First-principles data

According to PBEsol, LiCo2SbSe4 [I-42m, No. 121] has a V/N of 21.7 Å³/atom. At the LDA level, CaNi4SiP2 [P4/mmm, No. 123] shows a V/N of 12.8 Å³/atom. According to TPSS, CaPb2SnTe4 [P4/mmm, No. 123] ((001) in-plane biaxial strain of +2.4%) has a V/N of 35.6 Å³/atom. According to r2SCAN+rVV10, InAlSn3N4 [Pc] has a V/N of 15.7 Å³/atom. At the r2SCAN level, NbRuAl [Cmcm, No. 63] shows a V/N of 15.8 Å³/atom. At the MACE-MPA-0 (machine-learned potential) level, Hf2TiNbN4 [P2/m, No. 10] shows a V/N of 11.0 Å³/atom. According to r2SCAN+U+rVV10, Hg2In3TiCl6 [C2/m] has a V/N of 28.9 Å³/atom. According to r2SCAN+rVV10, BaIn [P63/mmc] has a V/N of 47.3 Å³/atom. As measured, SnSe (Fm-3m) has a volume of 27.27 Å³/atom (diffraction). According to r2SCAN+rVV10, rock-salt tin selenide has a V/N of 26.8 Å³/atom. At the r2SCAN level, Cu2Al2TeSe3 [C2, No. 5] shows a V/N of 23.0 Å³/atom. According to PET-MAD-S 1.6 (machine-learned potential), Hf2GaN [R3m, No. 160] has a V/N of 15.5 Å³/atom. In the lab, CaGe2O5 (P1) shows a volume of 11.28 Å³/atom (diffraction). According to rigid-ion Morse (force field), CaGe2O5 [Pbam] has a V/N of 11.0 Å³/atom. According to r2SCAN+SOC, Ta4W5 [P-3m1, No. 164] has a V/N of 16.7 Å³/atom. At the HSE06 level, Pb3STeSe [C2/m] shows a V/N of 30.1 Å³/atom. Experiment gives unstrained Cu2CdSnSe4 (I-42m) a volume of 24.26 Å³/atom (diffraction). At the HSE06 level, stannite copper cadmium tin selenide [I-42m, No. 121] (ε_[001] = +4.5%, uniaxial) shows a V/N of 25.1 Å³/atom. At the r2SCAN+U level, RbSrPu2I8 [P2/m] shows a V/N of 48.4 Å³/atom. According to r2SCAN, V6GeP [Pm-3, No. 200] has a V/N of 12.7 Å³/atom. According to r2SCAN, MnCu5As [P4/mmm, No. 123] has a V/N of 13.7 Å³/atom. At the r2SCAN+rVV10 level, Hf2AsTe2 [R-3m, No. 166] shows a V/N of 25.8 Å³/atom. At the r2SCAN level, BaSn(BO3)2 [R-3] shows a V/N of 12.9 Å³/atom. At the r2SCAN level, MgCuAu4Al2 [R-3m, No. 166] shows a V/N of 15.9 Å³/atom. In experiments on Cu3VS4 (P-43m), the volume is 19.59 Å³/atom (diffraction). At the r2SCAN+rVV10 level, sulvanite Cu3VS4 [P-43m, No. 215] shows a V/N of 19.0 Å³/atom. According to PET-OMat-S+D3(BJ) (machine-learned potential), ScO2 [C2/m] (+1.5% uniaxial strain along [100]) has a V/N of 10.7 Å³/atom. At the r2SCAN level, PbCd3S4 [I-42m] shows a V/N of 27.7 Å³/atom.